First-principles data

Task: estimate the DFT-r2SCAN result for orthorhombic Y₃Ga₃Al (Cmcm).
Answer: volume 22.4 Å³ per atom

Q: What does DFT-HSE06 give for BaCaSeTe (P21/m) (Pm order with 50% unlike pairs)?
A: The volume is 34.3 Å³ per atom.

Experimentally, TiS3 (P21/m) has a volume of 18.12 Å³/atom (293 K, diffraction).
Task: estimate the DFT (LDA) result for orthorhombic TiS₃ (titanium trisulphide) (Cmcm).
Answer: volume 17.4 Å³ per atom

Task: estimate the r2SCAN+U result for monoclinic NbV₂O₆ (P2₁/c).
Answer: volume 10.7 Å³ per atom

Q: What does DFT-r2SCAN give for tetragonal SrIr₂GeSi (I4mm)?
A: The volume is 18.4 Å³ per atom.

Experiment gives C6H4N4O2Zn (P212121) a volume of 11.70 Å³/atom (293 K, diffraction).
Q: What does r2SCAN+rVV10 give for orthorhombic C₆H₄N₄O₂Zn (P2₁2₁2₁)?
A: The volume is 10.9 Å³ per atom.

Q: What does DFT-PBEsol give for monoclinic NaGaCl₃Br (Cm) (-1.2% uniaxial strain along [010])?
A: The volume is 29.3 Å³ per atom.

Task: estimate the DFT-r2SCAN result for orthorhombic V₂FeGe (Ama2).
Answer: volume 12.7 Å³ per atom

Task: estimate the DFT-r2SCAN result for monoclinic ordered In₀.₅Al₀.₅GaO₃ (Cm).
Answer: volume 11.0 Å³ per atom

When C7H13Cl2N (P212121) at ambient pressure is measured, the volume is 9.96 Å³/atom (293 K, diffraction).
Q: What does PBEsol+D3 give for C7H13Cl2N (P212121) (at 2 GPa)?
A: The volume is 7.9 Å³ per atom.

Task: estimate the MACE-MPA-0 (machine-learned potential) result for tetragonal Ta₂NbIn (P4/mmm).
Answer: volume 18.9 Å³ per atom

Task: estimate the DFT-HSE06 result for orthorhombic La₂AuAg₃ (Pmm2).
Answer: volume 25.1 Å³ per atom

Q: What does DFT-PBEsol give for stannite Cu2MnSnS4 (I-42m) (+0.5% uniaxial strain along [001])?
A: The volume is 19.6 Å³ per atom.

Task: estimate the r2SCAN+rVV10 result for monoclinic Tl₄SiS₄ (Cc).
Answer: volume 27.0 Å³ per atom

Task: estimate the DFT (LDA) result for tetragonal CdBi₂SiN₄ (I4̄2m) (at 10 GPa).
Answer: volume 14.8 Å³ per atom

Q: What does DFT-r2SCAN give for Ti3VC2P2 (P-3m1) (+1.2% uniaxial strain along [0001])?
A: The volume is 12.2 Å³ per atom.